First-principles data

formula, space group, case, functional, remark, result, expt.
P4/nmm BaHfN2(001) on F-43m InSb(100), -, -, r2SCAN+rVV10, -, work of separation W_sep 1.09 J/m²; shortest interfacial contact distance 2.09 Å; interface dipole potential -2.82 eV, -
Tl2BeF4, Pnma, -, r²SCAN, -, electron Fröhlich coupling constant 5.32; electron polaron stabilization energy 160 meV; e⁻ polaron eff. mass 3.1 m0; mean LO phonon frequency ωLO 28 meV, -
ZnAlPS, R3m, -, "HSE06, on the structure from r2SCAN, of the electrons alone, at long wavelengths", -, birefringence Δn calculated with HSE06 0.004; n_HSE06 2.475, -
KClO3, Pnma, -, r²SCAN, -, volume 17.0 A^3/atom, "volume 17.35 Å³/atom (296 K, diffraction)"
PbGeO3/NaSbO3 on LaAl0.5Ga0.5O3(001), -, -, a dielectric-dependent hybrid + spin-orbit coupling, this method failed a lab check: barrier for electrons, conduction band offset ΔEc (positive if lower in the first layer) 1.14 eV, -
Hf5In, P4/mmm, -, r²SCAN, -, volume 22.1 A^3/atom, -
Zr2Pt2InSb, I-42d, electron transport, r2SCAN + spin-orbit coupling, "The undoped crystal's own electrons and holes change the coefficient by 10 μV/K or more up to 10¹⁸ per cm³ at 900 K, and the second set's often at heavier doping and lower temperature too. Those values hang on the gap, and on giving electrons and holes the same relaxation time. HSE06 gives these bands a gap of 1.16 eV", maximum PF/τ at 300 K 14 ×10¹⁰ W/(m K² s); maximum PF/τ at 600 K 30 ×10¹⁰ W/(m K² s); maximum PF/τ at 900 K 48 ×10¹⁰ W/(m K² s), -
KLiPaS3, Cmcm, -, r²SCAN, -, ΔHf -1.78 eV/atom, -